At the DFT (PBEsol) level, fluorite-type Ga2Au (uniaxial ε_[001] = +2.4%, ε⊥ = 0) shows a lowest optical-branch frequency at the BZ center (negative for an imaginary mode) of 130.4 cm-1, a basal-plane ρe-ph at 300 K of 10.25 μΩ-cm, a c-axis resistivity due to electron-phonon scattering at 300 K of 9.673 μΩ-cm, a dimensionless electron–phonon coupling λel-ph of 0.535 and an average distance an electron travels between collisions at 300 K of 10.85 nm. When unstrained Ga2Au (Fm-3m) is measured, the resistivity is 13 μΩ cm (295 K, quoted from Jan et al.). When unstrained Ga2Au (fluorite, Fm-3m) is measured, the electron–phonon coupling constant is 0.442 (single crystal, by McMillan's formula, from measured Tc, assuming mu* = 0.1).
According to rVV10, ReTe2 (P63/mmc) has a lowest optical-branch frequency at the BZ center (negative for an imaginary mode) of 20.57 cm-1.
According to vdW-DF-cx, SnHfC2 (P-4m2) has a lowest optical-branch frequency at the BZ center (negative for an imaginary mode) of 116.8 cm-1.
According to PET-OMat-S (machine-learned potential), Y2C (R-3m) (-3% [0001] uniaxial strain) has a lowest optical-branch frequency at the BZ center (negative for an imaginary mode) of 131.7 cm-1.
According to PET-MAD-S 1.6 (machine-learned potential), Nb2TaCN2 (P3m1) has a lowest optical-branch frequency at the BZ center (negative for an imaginary mode) of 120.2 cm-1.
At the DFT (PBEsol) level, NbRu2Al (P4/mmm) shows a lowest optical-branch frequency at the BZ center (negative for an imaginary mode) of 163.1 cm-1, a basal-plane ρe-ph at 300 K of 19.10 μΩ-cm, a c-axis resistivity due to electron-phonon scattering at 300 K of 7.160 μΩ-cm, a dimensionless electron–phonon coupling λel-ph of 0.141 and an average distance an electron travels between collisions at 300 K of 26.58 nm.
According to PET-OMAD-S (machine-learned potential), TlSe-type InTlSe2 has a lowest optical-branch frequency at the BZ center (negative for an imaginary mode) of 17.67 cm-1.
At the PET-OMAD-S (machine-learned potential) level, Al5NbTaTi (P4/mmm) shows a lowest optical-branch frequency at the BZ center (negative for an imaginary mode) of 131.7 cm-1.
At the DFT (PBEsol) level, Si2GeSn (Pmm2) (+2.25% biaxial strain in the (001) plane) shows a lowest optical-branch frequency at the BZ center (negative for an imaginary mode) of 74.74 cm-1.
According to DFT-LDA, InTa3C (Pm-3m) has a lowest optical-branch frequency at the BZ center (negative for an imaginary mode) of 119.0 cm-1.
At the revPBE level, gamma-AlTi (P4/mmm) (+3% biaxial strain parallel to (001)) shows a lowest optical-branch frequency at the BZ center (negative for an imaginary mode) of 264.0 cm-1.
At the DFT (PBEsol) level, MoRu (R-3m) (lattice fixed to that of RuRh) shows a lowest optical-branch frequency at the BZ center (negative for an imaginary mode) of 132.1 cm-1, a basal-plane ρe-ph at 300 K of 9.480 μΩ-cm, a c-axis resistivity due to electron-phonon scattering at 300 K of 13.94 μΩ-cm, a dimensionless electron–phonon coupling λel-ph of 0.913 and an average distance an electron travels between collisions at 300 K of 5.275 nm.
At the EAM (force field) level, alpha-Mg shows a lowest optical-branch frequency at the BZ center (negative for an imaginary mode) of 111.5 cm-1.
According to DFT (PBEsol), Cd2MgTe3 (I-4m2) has a lowest optical-branch frequency at the BZ center (negative for an imaginary mode) of 34.81 cm-1, a Tr(κL)/3 at 300 K of 4.470 W m-1 K-1, a lattice contribution to the thermal conductivity normal to the c axis at 300 K of 4.871 W m-1 K-1 and an isotopically pure lattice thermal conductivity κ_pure at 300 K, averaged over x, y and z of 4.547 W m-1 K-1.
According to PET-OMAD-S (machine-learned potential), wurtzite CdTe (P6_3mc) has a lowest optical-branch frequency at the BZ center (negative for an imaginary mode) of 27.23 cm-1.
At the DFT-LDA level, t-Te (+3% biaxial strain parallel to (0001)) shows a lowest optical-branch frequency at the BZ center (negative for an imaginary mode) of 82.21 cm-1.
According to MEAM (force field), alpha′-FeCo (-1% biaxial strain parallel to (001)) has a lowest optical-branch frequency at the BZ center (negative for an imaginary mode) of 287.1 cm-1.
At the PET-OMat-S (machine-learned potential) level, Ru3NbTi2 (P4/mmm) shows a lowest optical-branch frequency at the BZ center (negative for an imaginary mode) of 104.9 cm-1.
According to r2SCAN meta-GGA, Ta2NbC3 (P-3m1) has a lowest optical-branch frequency at the BZ center (negative for an imaginary mode) of 101.6 cm-1.
At the DFT (PBEsol) level, TiLi2SiO5 (P4/nmm) (-0.75% biaxial strain parallel to (001)) shows a lowest optical-branch frequency at the BZ center (negative for an imaginary mode) of -30.79 cm-1, an average electronic part of the relative permittivity of 3.578, an orientationally averaged refractive index in the long-wavelength limit of 1.892 and a birefringence (ne − no) of -0.064.
At the DFT (PBEsol) level, half-Heusler NiYSb (under 2 GPa) shows a lowest optical-branch frequency at the BZ center (negative for an imaginary mode) of 179.7 cm-1, a Tr(κL)/3 at 300 K of 10.68 W m-1 K-1 and an isotopically pure lattice thermal conductivity κ_pure at 300 K, averaged over x, y and z of 10.99 W m-1 K-1. In experiments on NiYSb (F-43m) at ambient pressure, the thermal conductivity is 2.3 W/(m K) (300 K, lattice part).
At the r2SCAN meta-GGA level, fluorite-type LaH2 (Fm-3m) shows a lowest optical-branch frequency at the BZ center (negative for an imaginary mode) of 808.6 cm-1, a dimensionless electron–phonon coupling λel-ph of 0.259 and an average distance an electron travels between collisions at 300 K of 8.141 nm.
At the DFT (PBEsol) level, B2NAs (P-4m2) (+3% [110] uniaxial strain) shows a lowest optical-branch frequency at the BZ center (negative for an imaginary mode) of 295.4 cm-1.
According to DFT (PBEsol), CsCl-type AlIr (-0.5% biaxial strain parallel to (001)) has a lowest optical-branch frequency at the BZ center (negative for an imaginary mode) of 294.7 cm-1, a basal-plane ρe-ph at 300 K of 3.538 μΩ-cm, a c-axis resistivity due to electron-phonon scattering at 300 K of 3.590 μΩ-cm, a dimensionless electron–phonon coupling λel-ph of 0.110 and an average distance an electron travels between collisions at 300 K of 108.9 nm.
At the PET-OMAD-S (machine-learned potential) level, TaNb2C3 (P-3m1) shows a lowest optical-branch frequency at the BZ center (negative for an imaginary mode) of 98.04 cm-1.
According to DFT-LDA, fluorite-type CoSi2 (Fm-3m) (+2% [110] uniaxial strain) has a lowest optical-branch frequency at the BZ center (negative for an imaginary mode) of 325.5 cm-1.
According to PET-OMAD-S (machine-learned potential), Zn (P6/mmm) has a lowest optical-branch frequency at the BZ center (negative for an imaginary mode) of -48.01 cm-1.
At the DFT (PBE) level, zinc-blende CdSe (F-43m) (+3% uniaxial strain along [001], other dimensions held) shows a lowest optical-branch frequency at the BZ center (negative for an imaginary mode) of 147.0 cm-1.
At the SevenNet-l3i5+D3(BJ) (machine-learned potential) level, KN3 (R-3m) shows a lowest optical-branch frequency at the BZ center (negative for an imaginary mode) of 119.8 cm-1.
According to SevenNet-l3i5 (machine-learned potential), WRuN (R3m) has a lowest optical-branch frequency at the BZ center (negative for an imaginary mode) of -154.8 cm-1.
According to r2SCAN meta-GGA, hcp Y (P6_3/mmc) (+0.5% biaxial strain parallel to (0001)) has a lowest optical-branch frequency at the BZ center (negative for an imaginary mode) of 87.51 cm-1, a basal-plane ρe-ph at 300 K of 87.36 μΩ-cm, a c-axis resistivity due to electron-phonon scattering at 300 K of 35.20 μΩ-cm, a dimensionless electron–phonon coupling λel-ph of 0.685 and an average distance an electron travels between collisions at 300 K of 2.063 nm. Experimentally, unstrained Y (P63/mmc) has a resistivity of 72.5 μΩ cm (single crystal, in the basal plane, 298 K). Experimentally, unstrained Y (α, P63/mmc) has a resistivity of 35.5 μΩ cm (single crystal, along c, 298 K) and an electron–phonon coupling constant of 0.3.
According to MACE-MPA-0 (machine-learned potential), Cu2TeSe (P-6m2) has a lowest optical-branch frequency at the BZ center (negative for an imaginary mode) of -76.19 cm-1.